DFT results

r2SCAN predicts that PbRbF3 (R3c, no. 161) has a V/N of 20.5 A^3/atom.
r2SCAN gives SnZnCu2S4 (I-4, no. 82) a V/N of 19.8 A^3/atom. In experiments on SnZnCu2S4 (I-4), the volume is 20.02 Å³/atom (293 K, diffraction).
PBEsol predicts that InOF (Fddd, no. 70) has a V/N of 13.3 A^3/atom. Experiment gives InOF (Fddd) a volume of 12.48 Å³/atom (diffraction).
r²SCAN+rVV10 predicts that Ba2Li3NaAs3 (P-62m, no. 189) has a V/N of 25.6 A^3/atom.
r²SCAN+rVV10 gives LuCrSe3 (Pnma) a V/N of 20.9 A^3/atom.
r²SCAN+rVV10 predicts that AlSrLiP2 (P3m1, no. 156) has a V/N of 20.7 A^3/atom.
SCAN predicts that L12 LaSn3 (Pm-3m) has a V/N of 27.4 A^3/atom. In experiments on it, the volume is 27.34 Å³/atom (diffraction).
PBE+U gives Cd2Mn3O8 (C2/m) a V/N of 11.8 A^3/atom. Measurements on it find a volume of 11.22 Å³/atom (diffraction).
r2SCAN gives Rb3TmF6 (Fm-3m) a V/N of 21.3 A^3/atom.
PET-OMAD-S (machine-learned potential) predicts that chalcopyrite NaPN2 (I-42d) (+1.5% biaxial strain in the (001) plane) has a V/N of 11.0 A^3/atom. Measurements on unstrained NaPN2 (I-42d) find a volume of 10.78 Å³/atom (diffraction).
r2SCAN predicts that PdNaRbH2 (I4mm, no. 107) has a V/N of 20.3 A^3/atom.
PBE predicts that rhombohedral perovskite NbKO3 (-1.5% biaxial strain in the (0001) plane) has a V/N of 13.0 A^3/atom. Experimentally, unstrained NbKO3 (P4mm) has a volume of 12.98 Å³/atom (diffraction).